First-principles data

| formula | space group | system | theory | remark | result | experiment |
|---|---|---|---|---|---|---|
| N2O3Zr3 | Cmcm | (110) facet | DFT-r2SCAN | - | valence band maximum below the vacuum level 5.55 eV | - |
| SnS | Cmcm | (021) surface, ending in Sn over S | r²SCAN+rVV10 | - | direction-averaged surface stress (tensile positive) 0.1 N/m | - |
| carlfriesite (CaO8Te3) | - | - | DFT-r2SCAN | - | Te 5s orbital occupancy per atom 1.2; DOS-weighted average of E − E_VBM over occupied Te 5s states -8.77 eV; Te 5p orbital occupancy per atom 1.6; DOS-weighted average of E − E_VBM over occupied Te 5p states -4.89 eV; O 2p orbital occupancy per atom 5.0; DOS-weighted average of E − E_VBM over occupied O 2p states -2.82 eV | - |
| NpO6SrZr | P-31c | - | DFT-r2SCAN | - | Np spin moment magnitude (with SOC) 0.93 μ_B; total spin magnetization with SOC 0.94 μB per formula unit | - |
| Cs3U2NpSe6 | C2/m | - | r²SCAN+rVV10 | - | density of states at the Fermi level 0.093 per eV per atom | - |
| delta-tungstia | - | Cl dopant on an O site, 2i site, fractional coordinates 0.22, 0.03, 1.01, growth regime where this defect forms most readily | r²SCAN with HSE06 band edges | further charges may be stable | defect formation energy of the +1 charge state for EF at the valence band edge -1.65 eV | - |
| BaCa4Cu2N4 | P4/ncc | - | r²SCAN+SOC | - | valence-band spin splitting 0.00 meV; spin-splitting coefficient αVB 0.00 eV Å; conduction-band spin splitting 0.00 meV; conduction-band spin-splitting coefficient α 0.00 eV Å | - |
| ClCsF6 | R-3 | - | PET-MAD-S 1.6+D3(BJ) (machine-learned potential) | - | average volume per atom 16.5 Å^3/atom | - |
| non-crystalline As8Te84Se8 | - | - | r²SCAN+rVV10 | a learned potential made the glass | specific mass 5.61 g/cm^3 | - |
| AgInY | P-6m2 | - | DFT-r2SCAN | - | average atomic basin volume of yttrium from Bader analysis 17.2 Å³; average atomic basin volume of silver from Bader analysis 25.8 Å³; average atomic basin volume of indium from Bader analysis 27.6 Å³ | - |
| NaSm2IrO6 | P21/c | - | DFT-HSE06 | 4f levels left out | calculated band gap 1.51 eV | - |
| HgPbS2 | P-4m2 | - | PBE0+SOC | - | lowest optical phonon frequency at Γ (imaginary shown as negative) 24.46 cm-1 | - |
| Ba2Y(CO3)2F3 | Pbcn | Zr on Y's site | r²SCAN with HSE06 band edges | - | number of unpaired electrons in the +1 charge state 0.00; number of unpaired electrons in the 0 charge state 1; number of unpaired electrons in the -1 charge state 0.00; number of unpaired electrons in the -3 charge state 0.00 | - |
| pyrite-type tin(IV) oxide | - | - | DFT-r2SCAN | - | average volume per atom 11.1 Å^3/atom | SnO2 (P42/mnm): volume 11.92 Å³/atom (diffraction) |
| CeIr2 | Fd-3m | - | r²SCAN0 | - | magnetic moment 0.31 μB/atom | - |
| AgAu2Pd4Pt | P4/mmm | - | DFT-r2SCAN | - | Pd 4d projected DOS at the Fermi level (states/eV per Pd atom) 0.95; Pt 5d projected DOS at the Fermi level (states/eV per Pt atom) 1.44; Ag 4d projected DOS at the Fermi level (states/eV per Ag atom) 0.080; Au 5d projected DOS at the Fermi level (states/eV per Au atom) 0.21 | - |